We ran PBEsol+DMFT on Co2Ni4In2BC (I4/mmm) and found that its Sommerfeld parameter γ is 44.69 mJ/(mol K²).
We ran PBEsol+DMFT on the (110) facet of Sc2FePt (#123) (film thickness 6.7 Å) and found that its Sommerfeld parameter γ is 57.72 mJ/(mol K²).
When CaCrMnP2 (#119) is calculated with PBEsol+DMFT, the Sommerfeld parameter γ is 48.675 mJ/(mol K²).
We ran PBEsol+DMFT on Cr2FeAl (Pmmm) and found that its Sommerfeld parameter γ is 16.872 mJ/(mol K²).
We ran PBEsol+DMFT on TiNbCAs (P-6m2) and found that its Sommerfeld parameter γ is 2.364 mJ/(mol K²).
When TaTcIrAl (F-43m) is calculated with PBEsol+DMFT, the Sommerfeld parameter γ is 0.416 mJ/(mol K²).
When KNi2S2 (#139) is calculated with PBEsol+DMFT, the Sommerfeld parameter γ is 24.295 mJ/(mol K²). Measurements on it find a Sommerfeld coefficient of 68 mJ/(mol K²) (from 1.8 to 20 K, from the heat capacity, on a polycrystal).
We ran PBEsol+DMFT on face-centered cubic ruthenium (Ru) and found that its Sommerfeld parameter γ is 3.143 mJ/(mol K²). In the lab, Ru (A3, P63/mmc) shows a Sommerfeld coefficient of 2.8 mJ/(mol K²).
We ran PBEsol+DMFT on VCu2 (Cmcm) and found that its Sommerfeld parameter γ is 16.338 mJ/(mol K²).
When β-Ti3Au (Pm-3n) is calculated with PBEsol+DMFT, the Sommerfeld parameter γ is 10.656 mJ/(mol K²).
When Y3RuIn3Ge2 (#189) is calculated with PBEsol+DMFT, the Sommerfeld parameter γ is 8.415 mJ/(mol K²).
We ran PBEsol+DMFT on TiCuAu8 (#12) and found that its Sommerfeld parameter γ is 12.57 mJ/(mol K²).